According to DFT (r2SCAN), SrO (P6<sub>3</sub>/mmc, #194) has an incompressibility of 75 GPa. When SrO (Fm-3m) is measured, the bulk modulus is 91.2 GPa.

According to r²SCAN+U, Ba<sub>5</sub>V<sub>5</sub>O<sub>14</sub> (C2/m, #12) has an incompressibility of 98 GPa.

According to r²SCAN+rVV10, Ca<sub>2</sub>BN (C2/m, #12) has an incompressibility of 45 GPa.

According to r²SCAN+U+rVV10, MgNiSiO<sub>4</sub> olivine has an incompressibility of 153 GPa.

At the DFT (r2SCAN) level, Pd<sub>3</sub>S (Cmcm, #63) shows an incompressibility of 126 GPa.

At the DFT (r2SCAN) level, Y<sub>2</sub>Zn<sub>4</sub>Ga<sub>3</sub>Al (P-4m2, #115) shows an incompressibility of 88 GPa.

At the MACE-MPA-0 (machine-learned potential) level, MnAg<sub>2</sub>AuS<sub>4</sub> (I-42m, #121) (remark: doubtful: it relaxed to a cell whose proportions differ from the given one's by over 8%) shows an incompressibility of 59 GPa.

According to DFT (r2SCAN), Sr<sub>6</sub>CaMg<sub>2</sub> (C2/m, #12) has an incompressibility of 15 GPa.

According to r²SCAN+rVV10, zinc blende GaBi has an incompressibility of 45 GPa.

At the PET-OMat-S (machine-learned potential) level, ScCuSe2 (Pnma) shows an incompressibility of 60 GPa.

At the r²SCAN+U level, Ni<sub>11</sub>V<sub>6</sub>O<sub>26</sub> (P-1, #2) shows an incompressibility of 131 GPa.

According to SevenNet-0 (machine-learned potential), ZrFe<sub>2</sub>Ge (Fm-3m, #225) has an incompressibility of 176 GPa.